compound & space group & system & functional & remark & result & experimental value \\
\hline
Cs$_{2}$ReBr$_{6}$ & Fm$\bar{3}$m & - & r2SCAN+rVV10 & - & volume 33 A^3/atom & - \\
MoTe$_{0.727}$Se$_{1.273}$ & R3m & disordered solid solution & DFT-HSE06 & - & theoretical fundamental gap including spin–orbit effects 1.36 eV; theoretical direct gap E$_{g}$^dir 1.72 eV; theoretical bowing constant of the band gap -0.10 eV & - \\
KLi3GeS4 & P-1 & - & DFT-r2SCAN & - & theoretical bandgap 3.2 eV & - \\
Ni$_{3}$Sn & P6$_{3}$/mmc & +2.4% uniaxial strain parallel to [1$\bar{1}$00] & DFT-r2SCAN & - & volume 13 A^3/atom & unstrained Ni3Sn (P63/mmc): volume = 12.89 Å³/atom (diffraction) \\
Ba$_{2}$F$_{2}$ClBr & P4mm & - & DFT-PBEsol & without LO-TO splitting & ω$_{max}$(Γ) 274 cm^-1 & - \\
BaRh2Si2 & I4/mmm & - & DFT-r2SCAN & - & formation enthalpy -0.9 eV atom⁻¹ & - \\
BaMg$_{3}$TiN$_{4}$ & Cm & - & DFT-r2SCAN & - & elastic stiffness constant C$_{46}$ -3.7 GPa & - \\
Ba$_{2}$Mg$_{7}$F$_{18}$ & P$\bar{1}$ & - & DFT-r2SCAN & - & Fröhlich coupling constant α for electrons 4.31; conduction-band polaron binding energy 217 meV; electron-polaron mass m$_{pol}$ 1.5 m_0; mean longitudinal optical phonon energy 47 meV & - \\
ordered Cd$_{0.75}$Zn$_{0.25}$Te & P$\bar{4}$3m & hydrogen at an interstitial site & DD-RSH-CAM & - & transition level (−/+) above E$_{v}$ 1.35 eV; transition level (−/+) below E$_{c}$ 0.77 eV & - \\
CaNiPdO$_{4}$ & Imma & - & r2SCAN+U & - & shortest Pd–O distance 2.01 Å; shortest Ni–O distance 2.07 Å; shortest Ca–O distance 2.16 Å & - \\
ScTiIr & Pnma & - & DFT-r2SCAN & - & modulus of rigidity (G) 38.2 GPa; Young's modulus 105 GPa; Poisson ratio 0.37; crystallographic density D$_{x}$ 8.69 g cm⁻³; modulus of hydrostatic compression 137 GPa; universal anisotropy factor A$_{U}$ 0.12 & - \\
ordered Cs$_{0.5}$K$_{0.5}$I$_{0.5}$Br$_{0.5}$ & R3m & - & r2SCAN shifted to the HSE06 gap+SOC & - & direct absorption onset at α = 1 μm⁻¹ 4.75 eV; theoretical excess of the optical onset over the energy gap 0.15 eV; direct absorption onset at α = 10 μm⁻¹ 5.60 eV; absorption coefficient at 589 nm from direct transitions 0.00 per μm; theoretical maximum power conversion efficiency of a 0.5 μm thick solar cell from direct absorption 0.0 % & - \\
ZnGeO3 & Pnma & at 300 K & DFT-r2SCAN & - & frequency ω at which the normalized cumulative κ$_{L}$ reaches 50% 76 cm^-1; frequency ω at which the normalized cumulative κ$_{L}$ reaches 90% 270 cm^-1 & - \\
Bi$_{3}$GaS$_{6}$ & Cmc2$_{1}$ & - & r2SCAN shifted to the HSE06 gap+SOC & - & refractive index at 589 nm for light polarized along a 4.64; n$_{b}$(589 nm) 4.54; c-axis refractive index at 589 nm 4.57 & - \\
InB$_{3}$N$_{4}$ & Cm & - & DFT-r2SCAN & - & a-axis lattice constant 9.477 Å; lattice constant b 2.654 Å; unit-cell parameter c 5.710 Å; crystallographic density D$_{x}$ 4.858 g cm⁻³; mean nearest-neighbour (NN) spacing 1.567 Å; angle between the a and c axes of the conventional cell 104.6 ° & - \\
In3SnGeBiAs2 & R3m & (0001) surface & DFT-r2SCAN & - & E$_{surf}$ 0.6 J/m2 & - \\